| compound | symmetry | system | theory | result | measured |
|---|---|---|---|---|---|
| CuAu-ordered GaP₀.₅As₀.₅ | - | - | PBEsol | a 3.922 Å; unit-cell parameter c 5.549 Å; mass density 4.773 g/cm³; average distance from each atom to its closest neighbor 2.388 Å; d_min(As–first shell) 2.432 Å; longest As bond length in the first coordination shell 2.432 Å | - |
| CuGa₂SiN₄ | #187 | - | PBEsol | a 3.190 Å; unit-cell parameter c 9.340 Å | - |
| monoclinic indium(II) selenide | #12 | - | r2SCAN+D3(BJ) | a 11.73 Å; b 4.104 Å; unit-cell parameter c 4.760 Å; mass density 5.991 g/cm³; average distance from each atom to its closest neighbor 2.677 Å; conventional-cell β 110.3 ° | InSe (phase not stated): density 5.55 g/cm³ |
| antifluorite dipotassium selenide | #225 | P = 4 GPa | PBEsol | a 7.199 Å; mass density 2.799 g/cm³; average distance from each atom to its closest neighbor 3.117 Å; d_min(K–first shell) 3.117 Å; longest K bond length in the first coordination shell 3.117 Å; volumetric strain -14.51 % | K2Se (Fm-3m) at ambient pressure: density 2.29 g/cm³; K2Se (antifluorite, Fm-3m) at ambient pressure: a = 7.692 Å |
| B2 NiAl | Pm-3m | Ga substituting for Al, 1 in 16 | PBE | a 2.894 Å; ⟨d⟩ from the doped site to its 8 NNs 2.513 Å; change in cell volume per atom 0.139 % | - |
| Ga₃NP₂ | #119 | +0.75% (001) biaxial strain | PBEsol | a 3.668 Å; unit-cell parameter c 15.10 Å; mass density 4.661 g/cm³; average distance from each atom to its closest neighbor 2.191 Å; d_min(N–first shell) 2.074 Å; longest N bond length in the first coordination shell 2.074 Å | - |
| zinc monoxide | - | -0.5% (0001) biaxial strain | PBEsol | a 3.215 Å; unit-cell parameter c 5.243 Å; mass density 5.758 g/cm³; average distance from each atom to its closest neighbor 1.966 Å; d_min(Zn–first shell) 1.966 Å; longest Zn bond length in the first coordination shell 1.973 Å | unstrained ZnO (P63mc): a = 3.25, c = 5.2 Å, density 5.6 g/cm³ (pigment) |
| Cd3Zn5S8 | P3m1 | Cl substituting for S (site 4 of 8), 12.5% Cl | r2SCAN | a 3.946 Å; unit-cell parameter c 26.76 Å; ⟨d⟩ from the doped site to its 4 NNs 2.656 Å; change in cell volume per atom 4.120 % | - |
| ordered CoGe₀.₂₅Si₀.₇₅ | #146 | gallium-on-germanium substitution, 1 out of 4 | PBEsol | a 6.252 Å; unit-cell parameter c 7.726 Å; ⟨d⟩ from the doped site to its 13 NNs 2.560 Å; change in cell volume per atom 0.059 % | - |
| β-mercury(II) sulfide | #216 | - | PBEsol | a 5.889 Å; mass density 7.566 g/cm³; average distance from each atom to its closest neighbor 2.550 Å; average bond length from Hg to its 4 closest atoms 2.550 Å | a = 5.84 Å (β, zincblende, 298 K), density 7.7 g/cm³ (zincblende, 300 K) |
| Al4As3P | P-43m | - | PBEsol | a 5.627 Å | - |
| ordered InCl₀.₅I₀.₅ | #38 | - | rev-vdW-DF2 | a 4.687 Å; b 4.677 Å; unit-cell parameter c 12.30 Å; mass density 4.828 g/cm³; average distance from each atom to its closest neighbor 3.018 Å; d_min(I–first shell) 3.195 Å | - |
| Y2C | R-3m | at 3 GPa | PBEsol | a 3.520 Å; unit-cell parameter c 17.89 Å; mass density 4.926 g/cm³; average distance from each atom to its closest neighbor 2.432 Å; d_min(C–first shell) 2.432 Å; longest C bond length in the first coordination shell 2.432 Å | Y2C (R-3m) at ambient pressure: a = 3.625, c = 17.964 Å (diffraction) |
| MgCr2Nb2O9 | Cmc21 | - | PBE+U | a 23.95 Å; b 5.308 Å; unit-cell parameter c 5.408 Å | - |
| CaC2-I | I4/mmm | - | r2SCAN | a 3.872 Å; unit-cell parameter c 6.406 Å; mass density 2.216 g/cm³; average distance from each atom to its closest neighbor 1.695 Å; d_min(Ca–first shell) 2.576 Å; longest Ca bond length in the first coordination shell 2.809 Å | a = 3.89, c = 6.38 Å (I, tetragonal), density 2.22 g/cm³ (tetragonal, 298 K) |
| wurtzite MgSe | P63mc | -1% biaxial strain in the (0001) plane | PBEsol | a 4.177 Å; unit-cell parameter c 6.852 Å; mass density 3.313 g/cm³; average distance from each atom to its closest neighbor 2.558 Å; d_min(Se–first shell) 2.558 Å; longest Se bond length in the first coordination shell 2.572 Å | unstrained MgSe (hexagonal, P63mc): a = 4.145, c = 6.723 Å; unstrained MgSe (rock salt, Fm-3m): density 4.2 g/cm³ |
| ordered Sc₀.₅Al₀.₅N | #160 | +1.6% [1-100] uniaxial strain | PBEsol | a 3.283 Å; unit-cell parameter c 16.13 Å; mass density 3.343 g/cm³; average distance from each atom to its closest neighbor 1.949 Å; d_min(Al–first shell) 1.896 Å; longest Al bond length in the first coordination shell 1.987 Å | - |
| lithium zirconium nitride | #164 | -1.6% (0001) biaxial strain | PBEsol | a 3.207 Å; unit-cell parameter c 5.469 Å; mass density 4.538 g/cm³; average distance from each atom to its closest neighbor 2.079 Å; d_min(N–first shell) 2.043 Å; longest N bond length in the first coordination shell 2.219 Å | unstrained Li2ZrN2 (P-3m1): a = 3.282, c = 5.46 Å |
| hcp elemental cadmium | - | - | PBEsol | a 2.941 Å; unit-cell parameter c 5.638 Å; mass density 8.842 g/cm³; average distance from each atom to its closest neighbor 2.941 Å | a = 2.979, c = 5.618 Å (distorted hcp, 299 K), density 8642 kg/m³ (hcp, 299 K) |
| aluminum orthophosphate | #82 | P = 8 GPa | PBEsol | a 4.287 Å; mass density 2.905 g/cm³; average distance from each atom to its closest neighbor 1.568 Å; d_min(O–first shell) 1.534 Å; longest O bond length in the first coordination shell 1.534 Å; volumetric strain -26.33 % | AlPO4 (phase not stated) at ambient pressure: density 2.56 g/cm³ (specific gravity) |
| rhombohedral perovskite lanthanum aluminum oxide | - | +0.5% (0001) biaxial strain | PBEsol | a 5.386 Å; unit-cell parameter c 13.03 Å; mass density 6.509 g/cm³; average distance from each atom to its closest neighbor 2.023 Å; d_min(Al–first shell) 1.908 Å; longest Al bond length in the first coordination shell 1.908 Å | unstrained LaAlO3 (perovskite, R-3c): a = 3.791 Å (298 K, pseudocubic); unstrained LaAlO3 (pseudocubic perovskite, R-3c): density 6.51 g/cm³ (single crystal, 298 K) |
| ordered Ge₀.₁Si₀.₉ | #82 | - | r2SCAN | a 8.632 Å; unit-cell parameter c 5.460 Å | - |
| AlB2-type TiB2 | P6/mmm | -1% biaxial strain in the (0001) plane | PBEsol | a 2.987 Å; unit-cell parameter c 3.200 Å; mass density 4.666 g/cm³; average distance from each atom to its closest neighbor 1.934 Å; d_min(B–first shell) 1.725 Å; longest B bond length in the first coordination shell 1.725 Å | unstrained TiB2 (P6/mmm): a = 3.028, c = 3.228 Å; unstrained TiB2 (hexagonal, P6/mmm): density 4520 kg/m³ |
| TiNbSi4 | F222 | Zn substituting for Si (14-fold site), 25% Zn | PBEsol | a 4.856 Å; b 8.241 Å; unit-cell parameter c 8.709 Å; ⟨d⟩ from the doped site to its 14 NNs 2.853 Å; change in cell volume per atom 3.005 % | - |
| Ge₅Si | #8 | antimony-on-germanium substitution (next to 2 Ge and 2 Si), +1% biaxial strain in the (001) plane, 1/25 doping | PBEsol | a 6.926 Å; b 12.09 Å; unit-cell parameter c 4.036 Å; ⟨d⟩ from the doped site to its 4 NNs 2.628 Å; change in cell volume per atom 1.197 % | - |
| Sc₂InN₃ | #139 | +2.4% [001] uniaxial strain | PBEsol | a 3.178 Å; unit-cell parameter c 13.99 Å; mass density 5.799 g/cm³; average distance from each atom to its closest neighbor 2.232 Å; d_min(Sc–first shell) 2.225 Å; longest Sc bond length in the first coordination shell 2.362 Å | - |
| InGaSSe | - | sheet | PBE | a 3.846 Å; average distance from each atom to its closest neighbor 2.530 Å; thickness d from the bottommost to the topmost atom 5.046 Å; d_min(Ga–first shell) 2.438 Å; longest Ga bond length in the first coordination shell 2.644 Å | - |
| SmMn₂Si₂ | #139 | germanium-on-silicon substitution, 1 out of 10 | PBEsol | a 3.886 Å; unit-cell parameter c 10.44 Å; ⟨d⟩ from the doped site to its 5 NNs 2.439 Å; change in cell volume per atom 0.771 % | - |
| Cs₂CuMn₃F₁₂ | #166 | - | PBE+U | a 7.646 Å; unit-cell parameter c 17.94 Å | - |
| rhombohedral barium titanium oxide | - | - | PBEsol | a 5.635 Å; unit-cell parameter c 6.923 Å; mass density 6.102 g/cm³; average distance from each atom to its closest neighbor 2.064 Å; d_min(Ti–first shell) 1.889 Å | a = 5.654, c = 6.953 Å (diffraction); BaTiO3 (tetragonal, P4mm): density 6.02 g/cm³ (calculated from crystal structure) |
| BeNi | Pm-3m | - | PBEsol | a 2.584 Å; mass density 6.516 g/cm³; average distance from each atom to its closest neighbor 2.238 Å; average bond length from Be to its 8 closest atoms 2.238 Å | a = 2.621 Å (CsCl type), density 6.252 g/cm³ (X-ray density) |
| ordered Sc₀.₅In₀.₅N | #166 | +2.4% (10-10) biaxial strain | PBEsol | a 3.237 Å; unit-cell parameter c 15.93 Å; mass density 6.357 g/cm³; average distance from each atom to its closest neighbor 2.244 Å; d_min(N–first shell) 2.227 Å; longest N bond length in the first coordination shell 2.376 Å | - |